Computed values

formula	space group	case	functional	remark	result
rhombohedral VB$_3$	R$\bar{3}$m	-	r²SCAN	-	formation enthalpy -0.42 eV per atom
Zr3SiC	Cmcm	-	r²SCAN	-	principal EFG component V$_{zz}$ at the Si site -1.11 ×10²¹ V/m²; EFG asymmetry parameter η at the Si site 0.66; principal EFG component V$_{zz}$ at the C site -0.35 ×10²¹ V/m²; EFG asymmetry parameter η at the C site 0.21
Cs4SrH6	R-3c	-	an estimate of Ce³⁺'s light (r²SCAN+U ΔSCF and a learned potential's force constants)	-	predicted Stokes shift ΔS of the Ce³⁺ activator 0.36 eV; estimated FWHM of each of the two Ce³⁺ emission bands at 300 K 322 meV
hexagonal Sc$_3$Zr	P$\bar{6}$m2	(11$\bar{2}$0) facet, 9.8 Å film	TM	-	calculated E$_{gap}$ 0.00 eV
trigonal Ga$_5$AlN$_3$As$_3$	P3m1	-	BEEF-vdW	-	density of states N(E) averaged over approximately E$_F$ ± 0.4 eV 0.127 states/eV per atom
Ga3Al2P2Sb3	R3m	-	MACE-MPA-0 (machine-learned potential)	-	formation enthalpy -0.25 eV per atom
orthorhombic MnCoPtNi	Pmmm	-0.75% biaxial strain in the (001) plane	HSE	-	magnetization M 1.88 μ_B/atom
tetragonal VCoPt$_{14}$	P4/mmm	-	r²SCAN	-	magnetization M 0.17 μ_B/atom
a-La$_{40}$O$_{60}$	-	calcium interstitial defect, mean over sites	HSE	this method failed its lab check; a learned potential made the glass; only 2 of 4 sites gave a value	defect U_eff, charge state +1 0.52 eV
Sr3V2O8	R-3m	Sn substituting for V, 12.5% Sn	r²SCAN	-	net spin magnetic moment per cell 1 μ_B
tetragonal Zr$_5$Cu$_4$Al	P4/mmm	-	r²SCAN	-	elastic stiffness constant C$_{11}$ 156 GPa; elastic stiffness constant C$_{12}$ 96.1 GPa; elastic stiffness constant C$_{13}$ 107 GPa; elastic stiffness constant C$_{33}$ 151 GPa; elastic stiffness constant C$_{44}$ 48.4 GPa; elastic stiffness constant C$_{66}$ 47.9 GPa
orthorhombic CaCuSi$_2$	Cmcm	-	r²SCAN	-	imaginary part of the interband dielectric function at 0.5 eV 17; imaginary part of the interband dielectric function at 0.75 eV 16; imaginary part of the interband dielectric function at 1 eV 16; imaginary part of the interband dielectric function at 1.25 eV 12; imaginary part of the interband dielectric function at 1.5 eV 11; imaginary part of the interband dielectric function at 2 eV 14
NiIrGa	P3m1	-	r²SCAN	-	Fermi-level density of states g(E$_F$) in the presence of SOC 0.55 per eV per atom
monoclinic Ti$_2$MoC$_2$	C2/m	-	r²SCAN	-	Ti 3d projected DOS at the Fermi level (states/eV per Ti atom) 0.58; Mo 4d projected DOS at the Fermi level (states/eV per Mo atom) 1.09; C 2p projected DOS at the Fermi level (states/eV per C atom) 0.093
LaZnAl3	I-4m2	-	r²SCAN	-	elastic stiffness constant C$_{11}$ 122 GPa; elastic stiffness constant C$_{13}$ 54.5 GPa; elastic stiffness constant C$_{33}$ 135 GPa; elastic stiffness constant C$_{66}$ 48.2 GPa
Cs2GeCl5I	I4mm	-	r²SCAN+D3(BJ)	-	wavenumber of the lowest-lying optical phonon at the Brillouin zone centre (negative if imaginary) 43.66 cm^-1; average ε$_∞$ 3.183; static refractive index n(0) averaged over directions 1.784